rhombohedral Na3Tl3MgCl8 (R-3m, no. 166) by r²SCAN+rVV10 -> V_zz at the Na nucleus 0.37 ×10²¹ V/m², η of the EFG at Na 0.19, absolute value of the nuclear quadrupole coupling constant of sodium 0.938 MHz, highest zero-field quadrupole resonance frequency of the Na nuclei 0.472 MHz, V_zz at the Tl nucleus -9.62 ×10²¹ V/m², η of the EFG at Tl 0.40
tetragonal LaCuGa3 (I4mm, no. 107) by r2SCAN -> unscreened Drude plasma energy 4.72 eV, lowest of the three principal unscreened plasma energies 4.03 eV, first (lowest) plasmon energy 13.57 eV, localized surface plasmon resonance quality factor −ε_1/ε_2 at 633 nm 0.12, absorptance averaged over the solar spectrum in the opaque limit 39 %, luminous transmittance of a 10 nm thick film 19 %
trigonal ZnMnO2 (P3m1, no. 156) by r²SCAN+U -> ρ 5.04 g/cm³, decomposition energy (negative if stable) 13 meV/atom
monoclinic Al2Te2IBr (Cm, no. 8) by r²SCAN+rVV10 -> energy offset between the first and second valence bands 0.06 eV
rutile (TiO2), Nb_Ti-V_Ti by HSE06 (remark: sensitive to the host's soft mode; the host may rearrange around Nb_Ti–v_Ti(+1); the host may rearrange around Nb_Ti–v_Ti(0)) -> metastable ε(1+/0) − E_v 1.28 eV, metastable E_c − ε(1+/0) 2.10 eV
orthorhombic Sc3Mn2RuGe3 (Amm2, no. 38) by r2SCAN -> electronic DOS at the Fermi energy 0.54 per eV per atom
MoTeSe on Mo0.25W0.75S2 by r²SCAN+rVV10 with HSE06 band edges -> CBM of MoTeSe relative to Mo0.25W0.75S2 -0.249 eV
rhombohedral Na3La3SnS8 (R-3m, no. 166) by r²SCAN+rVV10 -> V_zz at the Na nucleus -0.31 ×10²¹ V/m², η of the EFG at Na 0.29, absolute value of the nuclear quadrupole coupling constant of sodium 0.773 MHz, highest zero-field quadrupole resonance frequency of the Na nuclei 0.392 MHz, V_zz at the La nucleus 9.92 ×10²¹ V/m², η of the EFG at La 0.13
tetragonal SeO2 (P42/mbc, no. 135) by r²SCAN+rVV10 and r²SCAN -> average LO phonon energy 66 meV
CsScIn2I6 (R3) by r²SCAN+rVV10 -> mean net atomic charge of Cs from Bader analysis 0.84 e, mean net atomic charge of Sc from Bader analysis 1.80 e, mean net atomic charge of In from Bader analysis 0.64 e, mean net atomic charge of I from Bader analysis -0.65 e
bulk 2H-MoS2, Sn_i diffusion, q = +2 by HSE06 (remark: r2SCAN's barrier changed by -0.30 eV from the smaller supercell to the larger, so it may not be converged in the cell's size) -> E_m in the (0 0 1) plane 1.32 eV
C6H8BKN4 (Cmc21) by r²SCAN+rVV10 and r²SCAN -> largest longitudinal component of the piezoelectric stress tensor in any direction 0.10 C/m², hydrostatic piezoelectric strain coefficient (magnitude) 4.3 pC/N, largest electromechanical coupling k_t² 1.4 %, largest squared electromechanical coupling factor for thickness-shear vibration 2.3 %, highest transverse thin-film piezoelectric coefficient e_31,f 0.05 C/m², largest energy harvesting figure of merit e_31,f²/ε 0.08 GPa
triclinic MgV8(PO4)12 (P1, no. 1) by r²SCAN+U -> V_zz at the Mg nucleus -1.79 ×10²¹ V/m², η of the EFG at Mg 0.56, absolute value of the nuclear quadrupole coupling constant of magnesium 8.59 MHz, highest zero-field quadrupole resonance frequency of the Mg nuclei 2.45 MHz
Li2S (Pnma), at 300 K by r2SCAN -> κ_L ∥ a (within one 100 nm grain) 1.7 W/(m K), b-axis κ_ph within one 100 nm crystallite 1.8 W/(m K), intragrain lattice thermal conductivity along c for a grain size of 100 nm 1.6 W/(m K)
orthorhombic MnNi5 (Cmmm, no. 65) by r2SCAN -> CIELAB lightness 83, color coordinate a* 1, CIELAB b* 2, colour coordinate C* (CIELAB) 2
magnesite (MgCO3) (R-3c, no. 167) by r²SCAN0 -> B_0 123 GPa [lab value: bulk modulus = 114.7 GPa (Brillouin scattering)]
trigonal Ca2Au6Sn (P-3m1, no. 164) by r2SCAN -> density of states at the Fermi level with spin-orbit coupling 0.32 per eV per atom
orthorhombic Ca2PtO4 (Cmmm, no. 65), T = 300 K by r2SCAN -> lattice contribution to the thermal conductivity 23 W/(m K), monoisotopic lattice thermal conductivity 24 W/(m K), lattice thermal conductivity including grain-boundary scattering (100 nm grains) 14 W/(m K), lattice contribution to the thermal diffusivity 10 mm²/s, isochoric heat capacity Cv 2.25 MJ/(m³ K), heat-capacity-weighted relative anharmonic linewidth (% of phonon frequency) 1.0
orthorhombic FrK4Br5 (Immm, no. 71) by PBEsol -> wavenumber of the lowest-lying optical phonon at the Brillouin zone centre (negative if imaginary) 23.41 cm-1
trigonal In2Al4As5Bi (P3m1, no. 156), biaxial ε_∥ = -0.75%, (0001) plane by MACE-MPA-0 (machine-learned potential) -> energy relative to the unstrained structure 1.081 meV/atom, mean in-plane stress (negative in compression) -0.876 GPa
triclinic NH4Sb(PO4)F·H2O (P-1, no. 2) by r²SCAN + spin-orbit coupling -> valence-band spin-splitting energy 0.00 meV, valence-band spin-splitting coefficient α 0.00 eV Å, SOC-induced conduction-band spin splitting 0.00 meV, spin-splitting parameter α of the conduction band 0.00 eV Å
tetragonal La2MgPd3Si4 (P-4m2, no. 115) by r2SCAN -> real relative permittivity (n² − k²) at 633 nm -0.16, ε″(633 nm) 16
orthorhombic YTe3 (Cmcm, no. 63) by r²SCAN+rVV10 -> rms displacement u_rms of Y along [100] at T = 298 K 0.091 Å, RMS atomic displacement (Y, b axis, 298 K) 0.096 Å, root mean square atomic displacement (Y, ∥ c, 298 K) 0.095 Å, rms displacement u_rms of Te along [100] at T = 298 K 0.095 Å, RMS atomic displacement (Te, b axis, 298 K) 0.104 Å, root mean square atomic displacement (Te, ∥ c, 298 K) 0.096 Å
Ca3(PO4)2 (R-3m), Y on Ca's site, site 3a at 0 0 0, in the growth that favours it most by r²SCAN with HSE06 band edges (remark: further charges may be stable) -> formation energy at the VBM for charge state +1 -3.69 eV